Calculated properties

According to DFT-r2SCAN, orthorhombic KMnO₄ (potassium permanganate) [No. 62] has a calculated direct band gap of 2.20 eV.
According to DFT-HSE06, monoclinic AgCuGeTe₃ [No. 9] has a calculated direct band gap of 0.29 eV.
At the HSEsol level, paraelectric antimony sulfoiodide shows a calculated direct band gap of 2.34 eV, a calculated fundamental gap including spin–orbit effects of 1.99 eV, a ρ of 5.28 g/cm³ and a decomposition energy ΔEd (compound minus competing phases) of -33 meV per atom. Measurements on it find a smallest direct gap of 1.88 eV (paraelectric, along c, 298 K, E parallel to c, absorption edge), a band gap of 1.9 eV (powder, room-temperature diffuse reflectance) and a density of 5.33 g/cm³ (308 K, X-ray).
According to DFT-HSE06, orthorhombic Cs₂HgBr₄ (cesium tetrabromomercurate) [No. 62] has a calculated direct band gap of 3.52 eV.
According to DFT-r2SCAN, tetragonal Tl₂BeBr₄ [No. 132] has a calculated direct band gap of 3.89 eV.
At the DFT-HSE06 level, orthorhombic CsRbPdC₂ [No. 31] shows a calculated direct band gap of 2.49 eV.
According to DFT-HSE06, Sr4Bi2O [I4mm] has a calculated direct band gap of 1.60 eV.
According to DFT-HSE06, KSnBr3 [R3c] has a calculated direct band gap of 2.70 eV.
At the DFT-HSE06 level, hexagonal SbCl₅ (antimony pentachloride) [No. 194] shows a calculated direct band gap of 2.65 eV.
According to DFT-HSE06, cubic perovskite cesium lead iodide has a calculated direct band gap of 1.76 eV.
At the DFT-HSE06 level, zircon-type ScPO4 [I41/amd] shows a calculated direct band gap of 7.05 eV.
At the DFT-HSE06 level, tetragonal Li₂GeF₆ (lithium hexafluorogermanate) [No. 136] shows a calculated direct band gap of 8.86 eV.